Simulation summary

crystal; symmetry; system; method; remark; result; measured
L10 iron palladium; -; -; r2SCAN meta-GGA; -; nearest neighbours (Fe–Pd) 2.68 Å; -
2H-vanadium diselenide; -; -; r2SCAN+rVV10; -; exfoliation energy 21.39 meV/Å²; -
Co4CuGaS8; F-43m; -; r2SCAN meta-GGA; -; formation energy -0.6 eV/atom; -
MoNb3; Fm-3m; -; HSE06 hybrid DFT; -; calculated band gap 0.0 eV; -
N4ScZr4 (001); I4/m; -; r2SCAN meta-GGA; -; work function 2.6 eV; -
Rb2Te5; C2/m; -; PET-OMat-S (machine-learned potential); -; volume 42 Å³/atom; -
ZnNi2O4; I41/a; -; r2SCAN+U shifted to the HSE06 gap; -; "refractive index at long wavelengths 2.69; electronic permittivity 7.23; refractive index at 589 nm 3.59; birefringence at long wavelengths 0.061; birefringence at 589 nm 0.398; onset of direct absorption at 1 per μm 2.14 eV"; -
diamond cubic silicon; Fd-3m; (Si_i + In_Si) complex; HSE06 hybrid DFT; -; "binding energy (positive if they attract) (In_Si(-1) + Si_i(+2) → In_Si–Si_i(+1)) 1.42 eV; binding energy (positive if they attract) (In_Si(-1) + Si_i(+1) → In_Si–Si_i(0)) 0.98 eV"; -
BaAuGe; P213; -; r2SCAN meta-GGA; -; states at Fermi level with spin-orbit coupling 0.30 per eV per atom; -
cubic antiperovskite Ba3OSn; -; -; r2SCAN+rVV10; -; bulk modulus 43 GPa; -
Cd3TeS2; Fdd2; Te on Cd's site, site 16b at 0.02 0.08 0.51; r2SCAN+rVV10 with HSE06 band edges; -; emission width at 300 K (hole capture at charge 0) 0.30 eV; -
Y2ScGa2; P4/mbm; -; r2SCAN meta-GGA; -; "shear modulus 51.8 GPa; Young's modulus 125 GPa; Poisson ratio 0.21; density 5.05 g/cm³; hydrostatic bulk modulus 71.8 GPa; universal anisotropy index 0.53"; -
Al2As4In5P3; R3m; [1-100], [0001] shear strain component = +6.75%; DFT (PBEsol); -; lowest optical phonon at the zone centre (negative if imaginary) 25.87 cm⁻¹; -
C18H22Al2O4Se2; P-1; under 1 GPa; r2SCAN+D3(BJ); -; volume 10 Å³/atom; C18H22Al2O4Se2 (P-1) at ambient pressure: volume 11.39 Å³/atom (163 K, diffraction)
F6Na2NiPb; C2/m; -; r2SCAN+U; -; "energy above hull 79 meV/atom; density 4.94 g/cm³; formation energy with spin-orbit coupling -2.554 eV/atom"; -
6H-CdI2; P3m1; -; r2SCAN and r2SCAN+rVV10; signs depend on the cell's orientation; "ions' part of the Pockels coefficient (r51) 0.11 pm/V; ions' part of the Pockels coefficient (r33) 0.10 pm/V; ions' part of the Pockels coefficient (r13) 0.03 pm/V; ions' part of the Pockels coefficient (r22) 0.06 pm/V"; -